Calculated properties

Task: estimate the HSE06 result for a N interstitial defect in a-TeO2 (site-averaged) (remark: this method missed its lab check; a learned potential made the glass; only 3 of 6 sites gave a value).
Answer: vertical level above valence band (charge -2 to -1) 0.85 eV and vertical level below conduction band (charge -2 to -1) 3.06 eV

Task: estimate the r²SCAN result for Au2LaCa [No. 38].
Answer: unscreened plasma energy of free electrons 4.03 eV, least unscreened plasma energy over polarisations 2.68 eV, lowest plasmon 11.39 eV, plasmonic quality −ε1/ε2 at 633 nm 0.85, sunlight absorbed by an opaque piece 37 % and daylight through a 10 nm film 49 %

Task: estimate the r²SCAN result for Pa2SbN2 [I4/mmm].
Answer: magnetisation 0.12 T and spin polarisation at Fermi level 91 %

Task: estimate the r²SCAN result for Pt6RhMg [No. 123].
Answer: unscreened plasma energy of free electrons 5.60 eV, least unscreened plasma energy over polarisations 5.52 eV, plasmonic quality −ε1/ε2 at 633 nm 0.73, sunlight absorbed by an opaque piece 26 %, daylight through a 10 nm film 17 % and width of hyperbolic range 0.00 eV

Q: What does r²SCAN with HSE06 band edges give for In vacancy in Ba2InNbO6 [Fm-3m]?
A: The unpaired electrons (charge +3) is 0.00, the unpaired electrons (charge +2) is 1, the unpaired electrons (charge +1) is 0.00 and the unpaired electrons (charge -3) is 0.00.

Q: What does r²SCAN+rVV10 give for DyN3O9 [No. 14]?
A: The elastic constant (C44) is 8.7 GPa, the elastic constant (C55) is 11.3 GPa, the elastic constant (C66) is 16.7 GPa, the elastic constant (C15) is -4.6 GPa, the elastic constant (C25) is -3.6 GPa and the elastic constant (C35) is -6.1 GPa.

Task: estimate the r²SCAN result for V2Si [No. 62].
Answer: shear modulus 104 GPa, Young's modulus 266 GPa, Poisson ratio 0.28, density 5.58 g/cm³, hydrostatic bulk modulus 202 GPa and universal anisotropy index 0.11
Measurements on V2Si (phase not stated) find a density of 5.48 g/cm³ (288 to 298 K).

Q: What does r²SCAN+rVV10 give for Fm-3m Pt(100) on Fm-3m ScSe(100)?
A: The work of separation is 3.84 J/m², the shortest distance across is 2.76 Å and the contact potential is 2.80 eV.

Q: What does r²SCAN give for Ni3CoY4 [No. 25] (remark: metallic, and in good metals electrons carry most of the heat)?
A: The bulk over shear modulus is 3.14, the longitudinal sound speed is 4.16 km/s, the transverse sound speed is 1.97 km/s, the mean sound speed is 2.21 km/s, the Debye temperature is 241 K and the minimum lattice thermal conductivity is 0.60 W/(m K).

Task: estimate the HSE06+D3 result for C7H7BrN2S [No. 2].
Answer: volume 12.0 Å³/atom
Measurements on it find a volume of 11.90 Å³/atom (100 K, diffraction).

Task: estimate the r²SCAN result for PtRhRu [No. 59].
Answer: absorption of a small sphere in water (400 to 700 nm) 6.6 μm²/μm³ and absorption of a small sphere in water (700 to 1350 nm) 1.5 μm²/μm³

Task: estimate the HSE06 with spin–orbit coupling result for mobile electrons in high-pressure clinoenstatite (magnesium metasilicate) [No. 15].
Answer: Seebeck coefficient at 300 K (doping 1e+18 per cm³) -381 μV/K, Seebeck coefficient at 300 K (doping 1e+19 per cm³) -193 μV/K and Seebeck coefficient at 300 K (doping 1e+20 per cm³) -58 μV/K

Q: What does GFN1-xTB (tight binding) give for Si2CGe [No. 156]?
A: The volume is 16.6 Å³/atom.

Q: What does r²SCAN+U shifted to the HSE06 gap give for Li5Ni4AlO10 [P1]?
A: The theoretical onset above band gap is 0.25 eV, the onset of direct absorption at 10 per μm is 2.65 eV, the direct absorption at 589 nm is 0.00 per μm and the efficiency of an ideal solar cell 0.5 μm thick by direct absorption is 11.4 %.

Q: What does r²SCAN give for Cu5Rh5La2 [No. 47]?
A: The resistivity times mean free path along worst axis is 34.9 ×10⁻¹⁶ Ω m².

Q: What does r²SCAN+U give for GaCu2DySr2O7 [No. 46]?
A: The mean Bader charge (Sr) is 1.61 e, the mean Bader charge (Dy) is 2.19 e, the mean Bader charge (Cu) is 1.10 e, the mean Bader charge (Ga) is 1.84 e and the mean Bader charge (O) is -1.35 e.